DFT results

NiPd3Au3In2 (Cm) was studied in HSEsol, where its cell volume per atom equals 15.9 Å3/atom.
Within r2SCAN meta-GGA, tetragonal K₂LiRuF₆ (No. 139) is found to have a cell volume per atom of 13.1 Å3/atom.
In the lab, Na2Ti6O13 (C2/m) shows a volume of 12.20 Å³/atom (diffraction). monoclinic Na₂Ti₆O₁₃ (No. 12) was studied in B3LYP, where its cell volume per atom equals 12.4 Å3/atom.
Experiment gives DyCl3 (Cmcm) a volume of 23.97 Å³/atom (diffraction). DyCl3 (Cmcm) was studied in r²SCAN+rVV10, where its cell volume per atom equals 23.5 Å3/atom.
When MgInBr3 (Pnma) is measured, the volume is 28.69 Å³/atom (diffraction). Within r²SCAN+rVV10, MgInBr3 (Pnma) is found to have a cell volume per atom of 28.1 Å3/atom.
TiOF (P2/m) was studied in r²SCAN+U, where its cell volume per atom equals 11.1 Å3/atom.
Within r²SCAN+rVV10, triclinic C₁₂H₁₃CuN₃O₆ (No. 2) is found to have a cell volume per atom of 9.3 Å3/atom.
monoclinic ZrTeSe (No. 12) was studied in r²SCAN+rVV10, where its cell volume per atom equals 28.6 Å3/atom.
Within PET-OMat-S (machine-learned potential), orthorhombic TiPtGe₂ (No. 26) (+1.5% uniaxial deformation along [010]) (remark: doubtful: it relaxed to a cell whose proportions differ from the given one's by over 8%) is found to have a cell volume per atom of 17.1 Å3/atom.
Si5GeP6 (Cm) was studied in HSE06+D3(BJ), where its cell volume per atom equals 19.4 Å3/atom.
triclinic K₃LuBrCl₅ (No. 1) was studied in r²SCAN+D3(BJ)-ATM+SOC, where its cell volume per atom equals 31.7 Å3/atom.
rhombohedral Co₃NiSi₄ (No. 146) was studied in r2SCAN meta-GGA, where its cell volume per atom equals 10.6 Å3/atom.
When CuAlSe2 (I-42d) is measured, the volume is 21.54 Å³/atom (diffraction). Within PET-OMAD-S (machine-learned potential), chalcopyrite CuAlSe₂ is found to have a cell volume per atom of 21.3 Å3/atom.
tetragonal Hf₅BN₄ (No. 87) (at 6 GPa) was studied in r²SCAN+SOC, where its cell volume per atom equals 11.7 Å3/atom.
Within OFR2, hexagonal Mg₄Cu₂SnGe (No. 187) is found to have a cell volume per atom of 18.2 Å3/atom.
Within r²SCAN+rVV10, monoclinic Cu₃Cr₂F₁₇ (No. 12) is found to have a cell volume per atom of 11.5 Å3/atom.